Calculated properties

MgGeN2 (magnesium germanium nitride) (P3m1, No. 156) by DFT (LDA) => stiffness matrix element C33 293.1 GPa, stiffness matrix element C44 57.23 GPa, Hill-averaged Poisson ratio 0.281, longitudinal wave speed c_L in a polycrystal 7.477 km/s, S-wave velocity of the polycrystalline material 4.124 km/s, Debye temperature from elastic constants 603.6 K
zinc-blende ZnSe (F-43m, No. 216) by AM05 => stiffness matrix element C33 86.6 GPa, stiffness matrix element C44 40.1 GPa, stiffness matrix element C66 40.1 GPa; vs experiment: C44 = 39.84 GPa (zinc blende)
tungsten titanium vanadium carbide W3TiV2C6 (P3m1, No. 156) by DFT-PBEsol => stiffness matrix element C33 529.0 GPa, stiffness matrix element C44 230.6 GPa, Hill-averaged Poisson ratio 0.270, longitudinal wave speed c_L in a polycrystal 7.327 km/s, S-wave velocity of the polycrystalline material 4.110 km/s, Debye temperature from elastic constants 638.6 K
Rb2CaCl2Br2 (I4/mmm, No. 139) by DFT (r2SCAN) => stiffness matrix element C33 35.28 GPa, stiffness matrix element C44 5.16 GPa, Hill-averaged Poisson ratio 0.293, longitudinal wave speed c_L in a polycrystal 3.278 km/s, S-wave velocity of the polycrystalline material 1.773 km/s, Debye temperature from elastic constants 179.6 K
hexagonal titanium diboride by DFT-PBEsol => stiffness matrix element C33 472 GPa, stiffness matrix element C44 276 GPa, stiffness matrix element C66 302 GPa; vs experiment: C33 = 440 GPa (single crystal), C44 = 250 GPa (single crystal), C66 = 302.7 GPa (resonant ultrasound spectroscopy)
titanium nickel gallium carbide Ti4NiGaC2 (P-6m2, No. 187) by hybrid DFT (HSE06) => stiffness matrix element C33 278.9 GPa, stiffness matrix element C44 86.34 GPa, Hill-averaged Poisson ratio 0.258, longitudinal wave speed c_L in a polycrystal 7.341 km/s, S-wave velocity of the polycrystalline material 4.193 km/s, Debye temperature from elastic constants 593.8 K
TaNb5Co7 intermetallic (R3m, No. 160) by DFT-PBEsol => stiffness matrix element C33 427.4 GPa, stiffness matrix element C44 90.37 GPa, Hill-averaged Poisson ratio 0.300
ZrB12 (Fm-3m) by RPBE => stiffness matrix element C33 421 GPa, stiffness matrix element C44 247 GPa, stiffness matrix element C66 247 GPa; vs experiment: C44 = 265 GPa (low-temperature measurement)
Fe2As (P4/nmm) by r²SCAN+rVV10 => stiffness matrix element C33 208 GPa, stiffness matrix element C44 19.2 GPa, stiffness matrix element C66 54.7 GPa
spinel CdCr2Se4 (Fd-3m) by vdW-DF2 => stiffness matrix element C33 76.4 GPa, stiffness matrix element C44 30.9 GPa, stiffness matrix element C66 30.9 GPa
FrRuCl6 (R-3) by DFT-PBEsol (remark: not the ground state) => stiffness matrix element C33 25.76 GPa, stiffness matrix element C44 2.63 GPa, highest zone-center phonon frequency of the computed cell 347.3 cm-1, Hill-averaged Poisson ratio 0.324, longitudinal wave speed c_L in a polycrystal 1.941 km/s, S-wave velocity of the polycrystalline material 0.990 km/s
HfAuAl intermetallic (P6_3/mmc, No. 194) by hybrid DFT (HSE06) => stiffness matrix element C33 175.9 GPa, stiffness matrix element C44 84.26 GPa, Hill-averaged Poisson ratio 0.277, longitudinal wave speed c_L in a polycrystal 4.434 km/s, S-wave velocity of the polycrystalline material 2.462 km/s, Debye temperature from elastic constants 311.4 K
HfZr5C3N3 (P3m1) by DFT-PBEsol => stiffness matrix element C33 486.7 GPa, stiffness matrix element C44 120.1 GPa, Hill-averaged Poisson ratio 0.251, longitudinal wave speed c_L in a polycrystal 7.359 km/s, S-wave velocity of the polycrystalline material 4.245 km/s, Debye temperature from elastic constants 609.5 K
PoGa2S4 (I4/m) by DFT-PBEsol => stiffness matrix element C33 94.80 GPa, stiffness matrix element C44 16.23 GPa, highest zone-center phonon frequency of the computed cell 392.1 cm-1, Hill-averaged Poisson ratio 0.132, longitudinal wave speed c_L in a polycrystal 3.170 km/s, S-wave velocity of the polycrystalline material 2.064 km/s
Ti2InC MAX phase by DFT (r2SCAN) => stiffness matrix element C33 266 GPa, stiffness matrix element C44 93.2 GPa, stiffness matrix element C66 117 GPa
rock-salt ytterbium(II) sulfide by r²SCAN+D4 => stiffness matrix element C33 187 GPa, stiffness matrix element C44 42.6 GPa, stiffness matrix element C66 42.6 GPa
TaRh2Al5 (I4/mmm) by DFT (r2SCAN) => stiffness matrix element C33 254.9 GPa, stiffness matrix element C44 109.4 GPa, Hill-averaged Poisson ratio 0.241, longitudinal wave speed c_L in a polycrystal 6.369 km/s, S-wave velocity of the polycrystalline material 3.719 km/s, Debye temperature from elastic constants 501.8 K